Computed values

orthorhombic molybdenum hemicarbide was studied in r2SCAN with the coupling to phonons, where its γ (r2SCAN) equals 6.49 mJ/(mol K²). When it is measured, the Sommerfeld coefficient is 5.61 mJ/(mol K²) (at a low temperature, from the heat capacity, on a polycrystal).